Reported measurements

- SrS (Fm-3m, 8 atoms per cell, diffraction): unit cell volume (experimental) 218 Å³
- Li2O (Fm-3m, Z = 4, diffraction): unit cell volume (experimental) 99 Å³
- UAl3Pd2 (P6/mmm, 6 atoms per cell): unit cell volume (experimental) 104 Å³
- BiPd (P63/mmc, 4 atoms per cell, diffraction): unit cell volume (experimental) 88 Å³
- MoO3 (Pnma, Z = 4, diffraction): unit cell volume (experimental) 203 Å³
- GdCu2Ge2 (CeAl2Ga2 type, I4/mmm, Z = 2): unit cell volume (experimental) 169 Å³
- YGa (Cmcm, 8 atoms per cell, diffraction): unit cell volume (experimental) 190 Å³
- Ag (fcc, Fm-3m, 4 atoms per cell, 293 K): unit cell volume (experimental) 68 Å³
- K2TeW3O12 (P21/c, 72 atoms per cell, diffraction): unit cell volume (experimental) 1090 Å³
- InAgO2 (R-3m, hexagonal axes, 12 atoms per cell, diffraction): unit cell volume (experimental) 176 Å³
- CsO2 (I4/mmm, Z = 2): unit cell volume (experimental) 144 Å³
- LaCuSO (P4/nmm, Z = 2, powder, X-ray diffraction): unit cell volume (experimental) 136 Å³
- TiH2 (fcc, Fm-3m, Z = 4, made under electron beam, 1 Mrad/s, X-ray diffraction): unit cell volume (experimental) 89 Å³
- MgV2O4 (spinel, Fd-3m, Z = 8): unit cell volume (experimental) 591 Å³
- LiSn (β, I41/amd, Z = 12): unit cell volume (experimental) 491 Å³
- Ba5Ge3 (P4/ncc, Z = 4, 298 K, diffraction): unit cell volume (experimental) 1200 Å³